Within r2SCAN with HSE06 band edges, In vacancy in Ca3InP3 (Pnma) (in the growth that favours it most) (remark: further charges may be stable) is found to have an E_f(q = +3, E_F = E_VBM) of 1.28 eV, an E_f(q = +1, E_F = E_VBM) of 1.85 eV, an E_f(q = 0, E_F = E_VBM) of 2.88 eV, an E_f(q = -1, E_F = E_VBM) of 3.56 eV, an E_f(q = -2, E_F = E_VBM) of 3.79 eV and an E_f(q = -3, E_F = E_VBM) of 4.47 eV. Within HSE06 hybrid DFT, LiB2N2H11 (P2_1/c) is found to have a calculated E_g^dir of 6.41 eV and a calculated band-gap energy (incl. SOC) of 6.36 eV. tetragonal KN3 was studied in r2SCAN meta-GGA, where its elongation of the equilibrium crystal habit equals 1, its ECS flatness equals 1.27, its surface area fraction of the dominant form on the equilibrium crystal shape equals 72 %, its Wulff-shape surface energy Σγ_hkl A_hkl/ΣA_hkl equals 0.22 J/m2, its energy of formation for a particle 5 nanometres in size equals -0.161 eV atom⁻¹ and its sphericity of the equilibrium crystal shape equals 0.893. Within r2SCAN meta-GGA, LiScO2 (I4_1/amd) is found to have a u_rms,∥c(Li, 298 K) of 0.217 angstrom, an rms displacement of Li perpendicular to c at 298 K of 0.102 angstrom, a u_rms,∥c(Sc, 298 K) of 0.065 angstrom, an rms displacement of Sc perpendicular to c at 298 K of 0.062 angstrom, a u_rms,∥c(O, 298 K) of 0.084 angstrom and an rms displacement of O perpendicular to c at 298 K of 0.072 angstrom. Within r2SCAN meta-GGA, the interface between Hf2Pd and silicon (001) is found to have an interfacial energy of 0.16 J/m2. Interstitial O in CaTe2O5 (P21/c) was studied in r2SCAN with HSE06 band edges, where its (0/2+) thermodynamic transition level above the valence band edge equals 0.50 eV, its (0/2+) thermodynamic transition level below the conduction band edge equals 4.22 eV, its (2-/0) thermodynamic transition level above the valence band edge equals 2.59 eV and its (2-/0) thermodynamic transition level below the conduction band edge equals 2.12 eV. Within HSE06 hybrid DFT, K2Tl3PuO6 (C2/m) is found to have a calculated E_g^dir of 2.13 eV. Within r2SCAN meta-GGA, the (001) surface of Bi2FeSbO8 (Cmmm) (ending in half a plane of FeO2 over Bi) is found to have a workfunction of 5.8 eV. Within r2SCAN and r2SCAN+rVV10, CrO3 (Ama2) is found to have a clamped-ion dielectric permittivity ε(∞) of 4.04, an ε_ion of 2.40, a n of 2.01, a birefringence Δn of 0.450, a reflectance in the transparent region below the gap of 0.113 and a clamped-ion polarisability of 6.60 Å³ per formula unit. Measurements on CrO3 (Ama2) find a refractive index of 1.634 (film, at 193 nm). L12 FePd3 (+4.5% biaxial strain in the (110) plane) was studied in r2SCAN meta-GGA, where its lowest Γ-point phonon frequency excluding acoustic modes (imaginary reported as negative) equals 89.81 1/cm. A neutral vacant S site (Va_S) (next to 2 Pd and 1 S) in PtPdS4 (P2_1/c) (24-atom cell) was studied in SCAN+rVV10, where its calculated maximum gap around the Fermi energy equals 0.294 eV and its calculated energy gap between occupied and unoccupied states equals 0.140 eV. CeInTe2 (R-3m) was studied in r2SCAN+rVV10 shifted to the HSE06 gap, where its calculated energy difference ΔE (absorption onset minus band gap) equals 0.31 eV, its direct absorption onset at α = 10 μm⁻¹ equals 2.11 eV, its absorption coefficient at 589 nm from direct transitions equals 10 per μm and its η_max of an ideal 0.5 μm thick solar cell (direct transitions only) equals 15.1 %. Within r2SCAN meta-GGA, SrGaO2Cl (C2/m) is found to have a convex hull distance ΔE_hull of 24 meV per atom, a cohesive energy of 4.88 eV atom⁻¹ and a crystallographic density D_x of 4.19 g/cm^3. A neutral vacant Ca site (Va_Ca) in Ca2Pt3AlGe4 (P-4m2) (30-atom cell) was studied in GGA-PBEsol, where its N(E) within ~0.4 eV of E_F equals 0.458 states/eV per atom. HfSiO4 (I41/amd) (at 300 K) was studied in r2SCAN meta-GGA, where its κ_L,a equals 19 W/(m·K), its lattice thermal conductivity along the b axis equals 19 W/(m·K) and its lattice thermal conductivity along [001] equals 22 W/(m·K). Measurements on it find a thermal conductivity of 11 W/(m K) (polycrystal, 295 K) and a thermal conductivity of 13.3 W/(m K) (polycrystal, 97.6% dense, 303 K, laser flash and hot disk). Within HISS+SOC, a (10-11)-oriented surface of LaC8 (P6/mmm) (9.5 Å film) is found to have a workfunction of 1.7 eV. NiSi(001)/Si(001) interface with Co substituted for Ni (1.12×10¹⁴ per cm²) was studied in r2SCAN meta-GGA (remark: the contact is strongly strained; an idealized interface; this method failed its lab check), where its energy to transfer the dopant from the NiSi interior to the interface equals 0.06 eV. The 189Os Mössbauer spectrum of La4OsPtBr2 (P2/m) was studied in r2SCAN+rVV10, where its Os isomer shift relative to a ¹⁸⁹Ir source equals -3.25 mm/s. GdAs (Fm-3m) was studied in LAK (remark: in its own antiferromagnetic order), where its total magnetic moment per atom equals 0.0 μB per atom. Within r2SCAN+rVV10, CsRuCl6 (R-3m) is found to have a ΔE_f of -1.2 eV atom⁻¹. MnRuSi2 (Pmma) was studied in r2SCAN meta-GGA, where its magnetic moment at the Mn site equals 0.75 μB. Within GGA-PBEsol, beta-Ga2O3 (C2/m) (+1% biaxial strain in the (001) plane) is found to have a lowest Γ-point phonon frequency excluding acoustic modes (imaginary reported as negative) of 106.0 1/cm, an average high-frequency dielectric constant of 4.208 and a long-wavelength refractive index n_∞ averaged over polarisation directions of 2.051. As measured, unstrained Ga2O3 (C2/m) has a refractive index of 1.93. As measured, unstrained Ga2O3 (β, C2/m) has an electronic permittivity of 3.6. AgPS2 (R-3) (at 300 K) was studied in r2SCAN meta-GGA, where its phonon thermal conductivity equals 0.85 W/(m·K), its lattice thermal conductivity without isotope scattering equals 0.85 W/(m·K), its phonon thermal conductivity κ_ph in grains of size 100 nm equals 0.59 W/(m·K), its phonon thermal diffusivity D_ph equals 0.49 mm²/s, its constant-volume heat capacity equals 1.74 MJ/(m³ K) and its heat-capacity-weighted anharmonic phonon linewidth as a percentage of frequency equals 5.9. Rb2MgU2S6 (C2/m) was studied in r2SCAN+rVV10, where its ΔE_f equals -1.7 eV atom⁻¹.